| Compound | Space group | System | Functional | Remark | Result | lab value |
|---|---|---|---|---|---|---|
| Ru₃Rh | P6̄m2 | - | MACE-MPA-0 (machine-learned potential) | - | bulk modulus 337 GPa | - |
| ZrTaRu₂ | Fm3̄m | - | r²SCAN | the magnetic order is undecided | largest atomic moment 0.22 μB; magnetisation 0.06 T; size of the spin polarisation at Fermi level 46 %; lead of parallel spins over the best other order 1 meV per magnetic atom | - |
| Mn₂Sb₂Te₅ | P3̄m1 | - | HSE | - | theoretical least direct gap 0.98 eV | - |
| AcSnF₅ | Cm | - | the learned potential PET-MAD, at its own relaxed structure and not DFT's | - | volume in a learned potential, at its own relaxed structure 15.62 Å³ per atom; formation energy in a learned potential, at its own relaxed structures -3.596 eV per atom; energy above rivals in a learned potential, at its own relaxed structures 65 meV per atom | - |
| Th2PtGe2As | Imm2 | (011) surface | r²SCAN+rVV10 | - | surface energy 1.37 J/m² | - |
| CsNaFe₂O₄ | P2₁ | - | GGA-PBE | - | net magnetic moment 0.00 μB per atom | - |
| cubic spinel LiMn₂O₄ | - | - | GGA-PBE | - | largest atomic moment 2.95 μB; magnetisation 1.14 T | - |
| PtAs₂ | Pa3̄ | - | WC | doubtful: it includes the strain energy of another functional's geometry | formation energy -0.46 eV per atom | formation enthalpy -175.7 kJ/mol (powder, 298 K, torsion effusion decomposition pressures) |
| ordered V₅Ge₁.₅Si₁.₅ | Fmm2 | - | r²SCAN+rVV10 | - | formation energy -0.52 eV per atom | - |
| CuCrO2 | R-3m | - | r²SCAN+U | - | holes' least distance to the next band, among the states near their edge 0.00 eV; hole mass in the lightest direction 2.51 mₑ; hole mass in the heaviest direction 9.59 mₑ; holes' distance to the next band at their edge 0.16 eV; distance from the electrons' edge to the other spin's 0.00 eV; distance from the holes' edge to the other spin's 0.00 eV | - |
| diamond cubic Si | Fd3̄m | (110) face, hydrogen-terminated film, 3.8 Å thick | HSE06@PBE | - | theoretical smallest direct gap 2.868 eV | bulk Si (Fd-3m): smallest direct gap 3.4 eV (298 K, at Γ) |
| Fe₇PtN | I4̄m2 | - | r²SCAN | - | largest atomic moment 3.04 μB; magnetisation 2.26 T; size of the spin polarisation at Fermi level 53 %; lead of parallel spins over the best other order 111 meV per magnetic atom | - |